{"formula": "Rb3BiNp2O9", "sg": "P-3m1", "xc": "r2SCAN+U", "E above hull [meV per atom]": 20, "calculated density [g/cm^3]": 7.36}
{"formula": "BiSbS3", "sg": "Pnma", "case": "vacancy on the S sublattice, site 4c at 0.32 0.25 0.21", "xc": "r2SCAN+rVV10 with HSE06 band edges", "remark": "further charges may be stable", "zero-phonon line for electron capture in charge state +1 [eV]": 1.01, "relaxation energy for electron capture in charge state +1 [eV]": 0.56, "mean energy of the phonons coupled to electron capture by a center of charge +1 [meV]": 16, "lower bound on the electron–phonon coupling strength (Huang–Rhys S) for electron capture at defect charge +1": 35.1, "classical barrier for nonradiative electron capture in the +1 charge state [eV]": 0.09, "E_em (radiative e⁻ capture, initial charge +1) [eV]": 0.45}
{"formula": "Ba2ZrSnO6", "sg": "P4/mmm", "experiment": "BaZr0.5Sn0.5O3 (alloy, Pm-3m): band gap = 4.2 eV (UV-vis diffuse reflectance at room temperature)", "xc": "HISS", "theoretical smallest direct gap [eV]": 6.391}
{"formula": "FePd5S", "sg": "P4/mmm", "xc": "r²SCAN", "largest magnetic moment from the spin density integrated over an atomic sphere [Bohr magnetons]": 3.64}
{"formula": "KSbClF3", "sg": "Pbca", "xc": "r²SCAN", "electric field gradient V_zz at K [×10²¹ V/m²]": -1.61, "electric field gradient asymmetry η at the potassium nucleus": 0.47, "absolute value of the nuclear quadrupole coupling constant of potassium [MHz]": 2.35, "highest pure quadrupole resonance frequency of potassium [MHz]": 1.22, "electric field gradient V_zz at Sb [×10²¹ V/m²]": -35.0, "electric field gradient asymmetry η at the antimony nucleus": 0.07}
{"formula": "Cu2Au3Al", "sg": "Cmmm", "xc": "r²SCAN", "closest Au–Al contact distance [Å]": 2.64, "closest Cu–Au contact distance [Å]": 2.67}
{"formula": "LiNbO3-type zinc metatitanate", "sg": "R3c", "xc": "GGA-PBEsol", "lowest Γ-point phonon frequency excluding acoustic modes (imaginary reported as negative) [cm^-1]": 122.4, "lattice thermal conductivity at 300 K, averaged over x, y and z [W m⁻¹ K⁻¹]": 4.658, "κ_ph(300 K) perpendicular to the c axis [W m⁻¹ K⁻¹]": 4.520, "c-axis lattice thermal conductivity at 300 K [W m⁻¹ K⁻¹]": 4.933, "average lattice thermal conductivity of the isotopically pure crystal at 300 K [W m⁻¹ K⁻¹]": 4.684}
{"formula": "NbNiCu", "sg": "Immm", "xc": "r²SCAN", "unscreened Drude ħω_p [eV]": 5.46, "lowest unscreened intraband plasma energy over electric-field directions [eV]": 5.13, "lowest bulk plasmon energy [eV]": 14.76, "opaque-surface solar absorptance α_sol [%]": 38, "visible transmittance T_vis at a film thickness of 10 nm [%]": 13, "hyperbolic spectral bandwidth Δ(ħω) [eV]": 0.00}
{"formula": "Ba2Ru3B5", "sg": "C2", "xc": "r²SCAN", "enthalpy of formation [eV/atom]": -0.32}
{"formula": "Cs3KAu3", "sg": "C2/m", "xc": "r²SCAN", "average volume per atom [Å³/atom]": 46.5}
{"formula": "YCo2Al3", "sg": "Imma", "xc": "r²SCAN", "average volume of yttrium atoms by Bader partitioning [Å^3]": 15.6, "average volume of cobalt atoms by Bader partitioning [Å^3]": 22.9, "average volume of aluminum atoms by Bader partitioning [Å^3]": 11.3}
{"formula": "Ga2VO4", "sg": "Imma", "xc": "r²SCAN", "theoretical VBM–CBM gap [eV]": 0.00}
{"formula": "Pd2Ag5", "sg": "C2/c", "xc": "r²SCAN", "electric field gradient V_zz at Pd [×10²¹ V/m²]": -0.87, "electric field gradient asymmetry η at the palladium nucleus": 0.94, "absolute value of the nuclear quadrupole coupling constant of palladium [MHz]": 13.9, "highest pure quadrupole resonance frequency of palladium [MHz]": 3.71}
{"formula": "HgMgTe (Hg content 12.5%)–CdTe heterointerface grown on CdTe(001)", "xc": "HSE06 + SOC", "barrier height for electrons going from Hg0.125Mg0.875Te to CdTe [eV]": -0.728, "barrier height for holes going from Hg0.125Mg0.875Te to CdTe [eV]": -0.462, "theoretical band gap E_g of Hg0.125Mg0.875Te [eV]": 2.456, "theoretical band gap E_g of CdTe [eV]": 1.266}
{"formula": "CsCeTa2O7", "sg": "P4/mmm", "xc": "r2SCAN+U", "abs(m_spin) on Ce (SOC) [Bohr magnetons]": 0.95}
{"formula": "La2FeTiAsN3", "sg": "P4/nmm", "case": "j: 0.72, double counting: fixed, bands: pbesol, kelvin: 600", "xc": "PBEsol+DMFT at 600 K with J = 0.72 eV and a fixed double counting, paramagnetic", "charge gap of the paramagnetic DMFT solution [eV]": 0.0, "max. long-lived local moment m_z (DMFT, PM phase) [Bohr magnetons]": 0.94, "largest unscreened (instantaneous) local moment along one axis within DMFT [Bohr magnetons]": 2.03}
{"formula": "ZrTiPd", "sg": "I4mm", "xc": "EAM (force field)", "remark": "doubtful: it relaxed to a cell whose proportions differ from the given one's by over 8%", "lowest Γ-point phonon frequency excluding acoustic modes (imaginary reported as negative) [cm^-1]": 154.1}
{"formula": "CaCoSi3", "sg": "Cmmm", "xc": "r²SCAN", "reflectance dip wavelength [nm]": 570, "reflectance at the dip [%]": 35}
{"formula": "La3Ni2Si3", "sg": "Cmcm", "xc": "r²SCAN", "ε_1 at 633 nm": 3.5, "imaginary part of the dielectric function at 633 nm": 16}
{"formula": "Rb3Ag4Br9", "sg": "R-3m", "xc": "r2SCAN+rVV10", "reflectance dip wavelength [nm]": 640, "reflectance at the dip [%]": 2}
{"formula": "K3(SeO4)F", "sg": "I4/mcm", "case": "free carriers (electrons)", "xc": "HSE06 + SOC", "maximum PF/τ at 300 K [×10¹⁰ W/(m K² s)]": 3.1, "maximum PF/τ at 600 K [×10¹⁰ W/(m K² s)]": 8.7, "maximum PF/τ at 900 K [×10¹⁰ W/(m K² s)]": 15}
{"formula": "SrZn2O3", "sg": "Immm", "case": "La substitutional on Sr", "xc": "HSE", "(+/0) CTL above the VBM [eV]": 2.97, "(+/0) CTL below the CBM [eV]": 0.01}
{"formula": "Ge(TeO3)2", "sg": "P21/c", "case": "Pm substitutional on Te", "xc": "HSE", "remark": "further charges may be stable; 4f levels left out", "(2+/+) CTL above the VBM [eV]": 1.36, "(2+/+) CTL below the CBM [eV]": 4.02, "(+/-) CTL above the VBM [eV]": 1.71, "(+/-) CTL below the CBM [eV]": 3.66}
{"formula": "Mo2Fe21B6", "sg": "Fm-3m", "xc": "r²SCAN", "average volume per atom [Å³/atom]": 10.4}
{"formula": "AgPbFeF6", "sg": "P42nm", "xc": "HSE", "largest sphere-integrated Fe moment magnitude [Bohr magnetons]": 4.12}
{"formula": "AcMgH5", "sg": "Cmcm", "xc": "r²SCAN", "enthalpy of formation [eV/atom]": -0.49}
{"formula": "KSeO2F (potassium fluoroselenite)", "sg": "P21/m", "xc": "r²SCAN", "a-axis electron effective mass [m₀]": 0.42, "electron effective mass along b [m₀]": 6.2}
{"formula": "Ag3Al4", "sg": "R-3m", "xc": "r²SCAN", "intensity reflection coefficient at 450 nm [%]": 78, "intensity reflection coefficient at 550 nm [%]": 78, "intensity reflection coefficient at 633 nm [%]": 78, "intensity reflection coefficient at 650 nm [%]": 78}
{"formula": "Ta2Pd8Al", "sg": "Immm", "xc": "r²SCAN", "enthalpy of formation [eV/atom]": -0.48}
{"formula": "NbPdSn", "sg": "P63/mmc", "xc": "r²SCAN", "interband ε_2 at 3 eV": 15, "interband ε_2 at 5 eV": 14}
{"formula": "Sc2MgPt4Al", "sg": "P4/mmm", "xc": "r²SCAN", "bare plasma frequency ω_pl [eV]": 6.14, "Fermi-surface rms average of v_F [×10⁵ m/s]": 8.27, "product of resistivity and mean free path [×10⁻¹⁶ Ω m²]": 11.1, "minimum unscreened plasma frequency [eV]": 2.25, "max. plasma freq. [eV]": 7.35, "ρλ product along the best axis [×10⁻¹⁶ Ω m²]": 7.89}
{"formula": "La2ScAlO6", "sg": "R-3", "xc": "r2SCAN, harmonic", "min ω_opt(Γ) (r2SCAN, < 0 if imaginary) [cm^-1]": 34, "max. phonon frequency at q = 0 (r2SCAN, without NAC) [cm^-1]": 731, "lowest r2SCAN phonon frequency at zone-boundary points q = G/2 (negative if imaginary) [cm^-1]": 63, "frequency of the leading phonon instability in r²SCAN (negative, 0 if no mode is unstable) [cm^-1]": 0, "r²SCAN maximum phonon frequency ω_max [cm^-1]": 731, "average phonon frequency (r2SCAN) [cm^-1]": 342}